{"compound": "C26H34N4", "space_group": "P-1", "method": "r2SCAN+rVV10 shifted to the HSE06 gap", "theoretical onset energy in excess of the band gap Eg [eV]": 0.00, "direct absorption onset at α = 10 μm⁻¹ [eV]": 3.84, "α at 589 nm (direct transitions only) [per μm]": 0.00, "photovoltaic efficiency limit of a 0.5 μm film from direct optical transitions [%]": 15.5}
{"compound": "Ca3LaSi8", "space_group": "P-4m2", "method": "r2SCAN", "min. mode Gruneisen parameter at Γ (wavenumbers over 50 cm⁻¹)": -0.12, "Grüneisen constant of the highest-wavenumber vibration at the Brillouin zone centre": 1.45, "pressure coefficient dν/dP of the highest optical mode at Γ [cm⁻¹ per GPa]": 10.02, "highest Γ-point phonon frequency without LO–TO splitting [cm^-1]": 467, "pressure-induced shift rate of the highest-frequency Raman peak [cm⁻¹ per GPa]": 10.02, "bulk modulus B under hydrostatic conditions [GPa]": 68}
{"compound": "Au(111) on MgF2(100)", "method": "r2SCAN+rVV10", "minimum interfacial distance [Å]": 2.85, "interface dipole [eV]": -0.0282}
{"compound": "Cd2GaSbO6", "space_group": "R3", "method": "r2SCAN", "energy above the ground-state hull [meV/atom]": 35, "E_coh per atom [eV/atom]": 4.05, "ρ_calc [g/cm³]": 7.47, "spin-orbit-corrected formation energy per atom [eV/atom]": -1.587}
{"compound": "Mo(111) on CdF2(111)", "method": "r2SCAN+rVV10", "minimum interfacial distance [Å]": 2.04, "interface dipole [eV]": -1.33}
{"compound": "a-SiO2", "system": "Sc atom occupying a Si site (Sc_Si)", "method": "HSE06", "remark": "this method failed its lab check; a learned potential made the glass; HSE06 spreads holes too much in silica", "standard deviation over sites of the 0/-1 transition level above the valence band edge [eV]": 0.24}
{"compound": "BaZn(BO3)F(11-22) surface", "space_group": "P-6", "system": "top layer O, then O and BaZnBF and, on the other side, top layer O, then BaZnBF", "method": "r2SCAN", "average surface formation energy [J/m²]": 0.83, "height of occupied surface states above the valence-band maximum (VBM) [eV]": 0.39, "empty surface state depth below EC [eV]": 0.15, "mean direction-averaged surface stress (tensile positive) [N/m]": 0.0}
{"compound": "ordered In0.125Al0.875N", "space_group": "Cm", "system": "Al self-interstitial (Al_i), host decomposition products as atomic reservoirs", "method": "r2SCAN with HSE06 band edges", "defect formation energy at mid-gap [eV]": 6.42}
{"compound": "MgMnP2O7", "space_group": "C2", "method": "r2SCAN+U", "∂Eg/∂p [meV/GPa]": 5.3, "theoretical hydrostatic deformation potential of the gap (dE_g/dlnV) [eV]": -0.66, "theoretical dE_g^dir/d ln V [eV]": -0.67, "d(log moment)/d(log volume)": 0.02, "bulk modulus of elasticity [GPa]": 124}
{"compound": "ScZrFe4", "space_group": "F-43m", "method": "r2SCAN + SOC", "spin contribution to the magnetization [T]": 0.92}
{"compound": "La2Y3Se4", "space_group": "Immm", "method": "r2SCAN+rVV10", "average QTAIM atomic volume of La [Å3]": 28.5, "average QTAIM atomic volume of Y [Å3]": 20.0, "average QTAIM atomic volume of Se [Å3]": 31.7}
{"compound": "Pt3Si2", "space_group": "Cmcm", "method": "r2SCAN", "width of the hyperbolic region [eV]": 0.00, "⟨ε2^inter⟩ (800–2500 nm)": 21}
{"compound": "ordered W0.5Mo0.5S2", "space_group": "Pm", "method": "HSE06+D3", "magnetization M [μB/atom]": 0.0}
{"compound": "NaIBr6", "space_group": "P-1", "method": "PBEsol", "remark": "doubtful", "conduction-band effective mass [m_e]": 1.04}
{"compound": "Nd2O2S", "space_group": "P-3m1", "system": "electrons", "method": "HSE06", "600 K Seebeck coefficient when doped to 1e+18 carriers per cubic centimeter [μV/K]": -585, "600 K Seebeck coefficient when doped to 1e+19 carriers per cubic centimeter [μV/K]": -388, "600 K Seebeck coefficient when doped to 1e+20 carriers per cubic centimeter [μV/K]": -199, "600 K Seebeck coefficient when doped to 1e+21 carriers per cubic centimeter [μV/K]": -68}
{"compound": "RuH2Cl6", "space_group": "C2/c", "method": "r2SCAN+rVV10 shifted to the HSE06 gap", "refractive index at 589 nm approximately along c*": 0.96, "RI at 589 nm (vibration direction 16° from b)": 1.97, "RI at 589 nm (vibration direction 16° from a)": 2.14}
{"compound": "Co3In2O8", "space_group": "C2/m", "method": "HSE06", "theoretical Eg [eV]": 0.7}
{"compound": "BiZnO2Cl", "space_group": "P2_1/m", "method": "r2SCAN+rVV10", "theoretical Eg [eV]": 3.9}
{"compound": "KCu2VS4", "space_group": "Ama2", "method": "DD-RSH-CAM with spin-orbit coupling", "theoretical DD-RSH-CAM minimum direct gap minus fundamental gap [eV]": 0.01}
{"compound": "W2Mo5Cr", "space_group": "P2/m", "method": "r2SCAN", "Fermi-level DOS projected onto W 5d orbitals (per eV per W atom)": 0.29, "Fermi-level DOS projected onto Mo 4d orbitals (per eV per Mo atom)": 0.35, "Fermi-level DOS projected onto Cr 3d orbitals (per eV per Cr atom)": 0.60}
{"compound": "Pd2Au5Zn5", "space_group": "C2/m", "method": "r2SCAN", "DOS at EF [per eV per atom]": 0.29}
{"compound": "Sr3YCrO6", "space_group": "R-3c", "method": "r2SCAN+U", "TN [K]": 7.3, "magnetic transition temperature from mean-field theory (MFT) [K]": 16, "paramagnetic Curie temperature θp [K]": -19, "bandwidth of the spin-wave dispersion [meV]": 2.8, "highest magnon speed [km s⁻¹]": 2.3, "lowest magnon propagation speed [km s⁻¹]": 0.63}
{"compound": "1T-hafnium diselenide", "space_group": "P-3m1", "system": "-1.5% [0001] uniaxial strain", "method": "GLLB-SC", "hole conductivity effective mass (directional harmonic mean) [m_e]": 0.293}
{"compound": "Cs3Pm2YS6", "space_group": "C2/m", "method": "HSE06", "remark": "4f levels left out", "theoretical smallest direct gap [eV]": 3.30}
{"compound": "Cs2GaF5", "space_group": "P4/mmm", "method": "r2SCAN", "lowest optical phonon frequency at Γ (imaginary shown as negative) [cm^-1]": 54.58, "mean electronic dielectric constant ε∞": 2.043, "long-wavelength refractive index n∞ averaged over polarisation directions": 1.429, "optical birefringence (extraordinary minus ordinary)": 0.034}
{"compound": "CuBSSe", "space_group": "Cc", "system": "-0.8% biaxial strain in the (100) plane", "method": "r2SCAN", "median energy of optical transitions [eV]": 5.424, "strain energy per atom [meV/atom]": 1.537, "average of the two in-plane principal stresses (tension taken as positive) [GPa]": -1.925}
{"compound": "cubic LaAlO3", "space_group": "Pm-3m", "method": "r2SCAN", "volume [Å^3/atom]": 11, "expt.": "volume 11.08 Å³/atom (diffraction)"}
{"compound": "Y3Cu4Ga2", "space_group": "C2/m", "method": "r2SCAN", "interband ε2 at 0.5 eV": 72, "interband ε2 at 0.75 eV": 62, "interband ε2 at 1 eV": 45, "interband ε2 at 1.25 eV": 31, "interband ε2 at 1.5 eV": 21, "interband ε2 at 2 eV": 10}
{"compound": "SrN2O6(110) on top of CdZnTe2(100) [zincblende (110)]", "method": "r2SCAN+rVV10 with HSE06 band edges", "valence-band edge of SrN2O6 above that of CdZnTe2 [eV]": -3.92, "conduction-band edge of SrN2O6 above that of CdZnTe2 [eV]": 0.33}
{"compound": "NdB6(111) on Si2N2O(010)", "method": "r2SCAN+rVV10", "minimum interfacial distance [Å]": 1.58, "interface dipole [eV]": -1.44}
{"compound": "YPt2Al4", "space_group": "Pnma", "method": "r2SCAN", "bulk modulus [GPa]": 129}
{"compound": "HgZn2Te3", "space_group": "Imm2", "method": "HSE06", "magnetization M [μB/atom]": 0.0}